Simulation summary

Task: estimate the rev-vdW-DF2 result for Ba2SbVN4 (P4mm).
Answer: volume 17.4 Å3/atom

Task: estimate the r2SCAN+SOC result for Ga2AlN2Sb (Cm).
Answer: volume 15.1 Å3/atom

Q: What does BEEF-vdW give for a neutral missing nitrogen atom (next to 1 In and 5 Sc) in In3Sc4YN8 (C2/m) (32-atom cell)?
A: The calculated largest gap near EF is 0.789 eV and the calculated gap between the highest occupied and lowest unoccupied levels is 0.000 eV.

Q: What does r2SCAN+rVV10 give for Rb2SnI3Br (Immm)?
A: The calculated band-gap energy is 0.95 eV.

Q: What does r²SCAN give for La2VIr4Si3 (P-4m2)?
A: The electric field gradient Vzz at La is 5.69 ×10²¹ V/m², the EFG asymmetry (La) is 0.77, the size of the La NMR quadrupolar coupling CQ is 28.3 MHz, the highest nuclear quadrupole resonance frequency of lanthanum is 5.69 MHz, the electric field gradient Vzz at V is 0.91 ×10²¹ V/m² and the EFG asymmetry (V) is 0.52.

Task: estimate the HSE06 result for a substitutional aluminum impurity at the silicon site in wurtz-stannite HgCu2SiS4.
Answer: acceptor ionization energy (0/-) 0.07 eV and (0/-) charge transition level below the CBM 1.57 eV

Task: estimate the HSE06 result for a missing aluminum atom in theta-Al2O3 (remark: v_Al(+2) can rearrange into a lower defect; the host may rearrange around v_Al(+2); shallow levels aren't counted).
Answer: upper limit of the stable charge-state range 2 e

Task: estimate the r2SCAN with HSE06 band edges result for Se on As's site in AuAsOS (P21) (site 2a at 0.45 0.39 0.7, in the growth that favours it most).
Answer: formation energy in the +1 charge state with the Fermi level at the valence band maximum 0.85 eV, formation energy in the 0 charge state with the Fermi level at the valence band maximum 1.54 eV and formation energy in the -1 charge state with the Fermi level at the valence band maximum 3.06 eV

Q: What does r²SCAN give for Ni12La2P7 (P-6)?
A: The real part of the dielectric constant at a wavelength of 633 nm is -1.0 and the imaginary part of the relative permittivity at 633 nm is 14.

Task: estimate the r2SCAN + spin-orbit coupling result for electron transport in ordered Sb2Se2.25S0.75 (P-1) (remark: The undoped crystal's own electrons and holes change the coefficient by 10 μV/K or more up to 10¹⁸ per cm³ at 900 K, and the second set's often at heavier doping and lower temperature too. Those values hang on the gap, and on giving electrons and holes the same relaxation time. r2SCAN usually makes a gap too narrow. In the DFT code and without spin-orbit coupling, HSE06 gives these bands a gap of 1.48 eV).
Answer: thermopower at 900 K for a doping level of 1e+18 cm⁻³ -599 μV/K, thermopower at 900 K for a doping level of 1e+19 cm⁻³ -428 μV/K, thermopower at 900 K for a doping level of 1e+20 cm⁻³ -234 μV/K and thermopower at 900 K for a doping level of 1e+21 cm⁻³ -67 μV/K

Q: What does r²SCAN give for CdCN2 (R-3m)?
A: The cell length a is 3.556 Å, the cell parameter along the c axis is 14.58 Å, the mass density is 4.755 g/cm3, the average distance from each atom to its closest neighbor is 1.517 Å and the mean Cd–neighbor distance (6 nearest neighbors) is 2.378 Å.
When it is measured, a = 3.532, c = 14.555 Å (diffraction).

Task: estimate the r²SCAN result for Y6CSe5 (C2/m).
Answer: electric field gradient Vzz at C 0.08 ×10²¹ V/m² and EFG asymmetry (C) 0.30